First-principles data

compound & symmetry & system & theory & mean atomic volume [Å³ per atom] & experimental value \\
\hline
Al2As2O7 & Cm & no spin & r2SCAN meta-GGA & 10.9 & - \\
SrLa2Ru & Pnma & - & r2SCAN meta-GGA & 35.1 & - \\
Ba2BeN2 & I4/mmm & - & TPSS & 20.5 & - \\
CdCr3Mn4O12 & R-3 & - & PBE+U & 10.5 & - \\
PdTe2 & P-3m1 & -2.4% biaxial strain in the (0001) plane & DFT (PBE) & 25.5 & unstrained PdTe2 (P-3m1): volume 23.90 Å³/atom (113 K, diffraction) \\
barium titanium sulfide & Cmc21 & - & r2SCAN+rVV10 & 22.9 & BaTiS3 (P63/mmc): volume 22.92 Å³/atom (diffraction) \\
U5Si3C & P63/mcm & no spin & r2SCAN meta-GGA & 18.4 & - \\
GaBP2 & P3m1 & at 1.5 GPa & DFT (PBEsol) & 15.4 & - \\
ordered In0.75Al0.25P & P3m1 & - & DFT-LDA & 23.4 & - \\
ZrCu2Zn & Fm-3m & - & DFT-LDA & 13.9 & volume 14.75 Å³/atom (diffraction) \\
Mn2Fe3Ge2 & R3m & - & DFT (PBE) & 12.5 & - \\
TiSiC2 & P-4m2 & - & DFT (PBEsol) & 11.6 & - \\